Computed values

When SnCu₃K₂O₆ (P-3m1) is calculated with r2SCAN+U+rVV10, the mean atomic volume is 14.8 A^3/atom.
We ran r2SCAN-L on hcp iron (-1.5% isotropic strain within the (11-20) plane) and found that its mean atomic volume is 9.8 A^3/atom. In the lab, unstrained Fe (Im-3m) shows a volume of 11.70 Å³/atom (8 K, diffraction).
When Pd₅Nb (Cmmm) is calculated with r2SCAN meta-GGA, the mean atomic volume is 15.2 A^3/atom.
We ran r2SCAN meta-GGA on Ir₅Rh₂Ni₂ (C2/m) and found that its mean atomic volume is 13.4 A^3/atom.
We ran r2SCAN meta-GGA on AlAu₂Y (P6₃/mmc) and found that its mean atomic volume is 20.1 A^3/atom.
We ran r2SCAN meta-GGA on Ga₃Sc₂ (Immm) (+1.5% isotropic strain within the (100) plane) and found that its mean atomic volume is 19.1 A^3/atom.
When Ni₂KRb₂F₇ (I4/mmm) is calculated with r2SCAN+U, the mean atomic volume is 14.9 A^3/atom.
We ran r2SCANh on AlBP₂ (R3m) (+2% [0001] uniaxial strain) and found that its mean atomic volume is 16.1 A^3/atom.
We ran r2SCAN meta-GGA on Na2PdCr2O8 (P-1) and found that its mean atomic volume is 13.7 A^3/atom.
We ran r2SCAN meta-GGA on Ga₂PdO₃ (R3m) and found that its mean atomic volume is 12.0 A^3/atom.
We ran r2SCAN+rVV10 on In₂CuLiSe₄ (I-4) and found that its mean atomic volume is 24.9 A^3/atom.
We ran r2SCAN meta-GGA on AuCu₃Ba₂ (Fmmm) and found that its mean atomic volume is 25.6 A^3/atom.
When ScY₃O₆ (R-3) is calculated with HSE06 hybrid DFT, the mean atomic volume is 14.0 A^3/atom.
When Sr2FeCoN4 (Cmc21) is calculated with optPBE-vdW, the mean atomic volume is 14.2 A^3/atom.
We ran r2SCAN meta-GGA on AlW₂Ti₂ZrC₄ (P6₃/mmc) and found that its mean atomic volume is 11.9 A^3/atom.
When matlockite (lead fluorochloride) (P4/nmm) is calculated with r2SCAN+rVV10, the mean atomic volume is 20.0 A^3/atom. In the lab, it shows a volume of 20.32 Å³/atom (diffraction).